Crystal, Symmetry, Case, Functional, Remark, Result, observed
spinel magnesium scandium selenide, Fd-3m, Mg monovacancy (VMg), r²SCAN with HSE06 band edges, -, transition level above valence band (+2/-2) 0.40 eV; transition level below conduction band (+2/-2) 1.63 eV, -
AgBS2, R3c, interstitial S, r²SCAN with HSE06 band edges, further charges may be stable, transition level above valence band (0/-2) 1.46 eV; transition level below conduction band (0/-2) 1.57 eV, -
TaSb3O8, Pc, -, r2SCAN meta-GGA, signs depend on the cell's orientation, electrons' part of the Pockels coefficient (r23) -0.38 pm/V; electrons' part of the Pockels coefficient (r13) -0.04 pm/V; electrons' part of the Pockels coefficient (r53) 0.27 pm/V; electrons' part of the Pockels coefficient (r42) -0.39 pm/V; electrons' part of the Pockels coefficient (r51) -0.03 pm/V; electrons' part of the Pockels coefficient (r62) 0.12 pm/V, -
Na2TaPN4, I-4, -, r2SCAN meta-GGA, -, hole mass (in the ab plane) 2.4 m_e; hole mass (along c) 2.0 m_e, -
Ge2VO6, C2/c, -, HSE06 hybrid DFT, -, sizes of the largest moments within atomic spheres (V) 0.78 μB, -
Cu7Au3Ga4, C2/m, -, r2SCAN meta-GGA, -, plasma frequency 6.75 eV; rms Fermi velocity 9.51 ×10⁵ m/s; resistivity times mean free path 10.5 ×10⁻¹⁶ Ω m²; lowest plasma frequency 6.34 eV; highest plasma frequency 7.39 eV; resistivity times mean free path along best axis 9.21 ×10⁻¹⁶ Ω m², -
MnGa2Al6 intermetallic, P-62c, -, DFT (PBEsol), -, elastic constant C33 122.4 GPa; elastic constant C44 67.07 GPa; Poisson's ratio (Hill average) 0.228; longitudinal speed of sound in a polycrystal 6.492 km/s; transverse speed of sound in a polycrystal 3.853 km/s; elastic Debye temperature 511.6 K, -
Rb2SrBe2H8 (rubidium strontium beryllium hydride), R-3m, -, r²SCAN+rVV10, -, "electrons per atom (filled shells, Rb 4p) 6.0; band centre from the valence band top (filled shells, Rb 4p) -9.60 eV; electrons per atom (filled shells, H 1s) 1.2; band centre from the valence band top (filled shells, H 1s) -1.38 eV", -
La2AsTe, R-3m, -, r²SCAN+rVV10, -, permittivity at 633 nm (ε1) 7.1; permittivity at 633 nm (ε2) 1.6, -
ML MoSSe (Se side down)/PtTe interface, -, -, r²SCAN+rVV10, -, unrelaxed work of separation 0.338 J/m²; spacing 3.461 Å; work function of the contact 4.775 eV; change of vacuum level on adding the sheet 0.769 eV, -
B11 TiAg, P4/nmm, -, r2SCAN meta-GGA, -, absorption of a small sphere in water (400 to 700 nm) 16 μm²/μm³; absorption of a small sphere in water (700 to 1350 nm) 3.4 μm²/μm³, -
In2PN, I-42d, -, HSEsol, -, volume 19.4 Å³/atom, -
CaZnGe (calcium zinc germanide), P-62m, "(10-10) surface, 17.9 Å film", DFT-LDA, -, work function 2.82 eV, -
SrYPd2, P4/mmm, -, r2SCAN meta-GGA, -, states at the Fermi level per eV per atom of its element (Sr 4d) 0.56; states at the Fermi level per eV per atom of its element (Y 4d) 0.83; states at the Fermi level per eV per atom of its element (Pd 4d) 0.12, -
CaMg14ZnO16 (calcium magnesium zinc oxide), Pmmm, -, HSE06 hybrid DFT, -, computed band gap 5.35 eV, -
CsTlO (cesium thallium oxide), C2/m, -, r2SCAN meta-GGA, -, computed band gap 1.80 eV, -
AgCuHgSiSe4, I-4, F atom occupying a Se lattice site (FSe), HSE06 hybrid DFT, -, transition level above valence band (+1/0) 0.85 eV; transition level below conduction band (+1/0) 0.00 eV, -
monoclinic zirconia, P2_1/c, -, GW (G0W0 from r²SCAN), -, computed least direct gap 5.62 eV; quasiparticle weight at valence top 0.76; quasiparticle weight at conduction bottom 0.81; computed band gap with spin-orbit coupling 5.58 eV; computed least direct gap with spin-orbit coupling 5.62 eV, "smallest direct gap = 5.3 eV (monoclinic, electron energy loss spectroscopy), band gap = 5.5 eV"
Ruddlesden-Popper SrLa2Al2O7, -, -, r2SCAN meta-GGA, -, elastic constant (C11) 292 GPa; elastic constant (C12) 120 GPa; elastic constant (C13) 136 GPa; elastic constant (C33) 230 GPa; elastic constant (C44) 118 GPa; elastic constant (C66) 138 GPa, -
yttrium orthovanadate, I4_1/amd, +1% uniaxial strain along [001], DFT (PBEsol), -, lowest optical phonon at the zone centre (negative if imaginary) 90.35 cm⁻¹; mean lattice thermal conductivity at 300 K 7.178 W/(m K); lattice thermal conductivity across the c axis at 300 K 6.321 W/(m K); lattice thermal conductivity along the c axis at 300 K 8.893 W/(m K); mean lattice thermal conductivity at 300 K with a single isotope of each element 7.186 W/(m K), "YVO4 (I41/amd): thermal conductivity = 9.5 W/(m K) (single crystal, along c, undoped, approximate literature average); unstrained YVO4 (I41/amd): thermal conductivity = 8.9 W/(m K) (in the basal plane, 295 K, quasi-one-dimensional flash method)"
Al2Si2O7, C2/c, -, Boltzmann equation in the hybrid HSE06, -, "share of the lattice thermal conductivity that is tunnelling between modes at 300 K by the Boltzmann equation in HSE06 2.55 %; ratio of the best direction's lattice thermal conductivity to the worst's at 300 K by the Boltzmann equation in HSE06 1.15; lattice thermal conductivity in its worst direction at 300 K by the Boltzmann equation in HSE06 20.47 W/(m K); mean width of the phonons, as a share of their frequency, at 300 K by the Boltzmann equation in HSE06 0.75 %; mean lattice thermal conductivity in HSE06 at 300 K 21.69 W/(m K)", -
Ca2TiPbO6, Fm-3m, -, mBEEF, -, volume 13.0 Å³/atom, -
C26H22Ag2F14O4S2, P-1, -, r²SCAN+rVV10, -, elastic constant (C45) 3.1 GPa; elastic constant (C46) 0.5 GPa; elastic constant (C56) 0.8 GPa, -
Pa2O5H2, Cmmm, -, r²SCAN shifted to the HSE06 gap, -, refractive index at 589 nm (along a) 1.91; refractive index at 589 nm (along b) 2.05; refractive index at 589 nm (along c) 2.09, -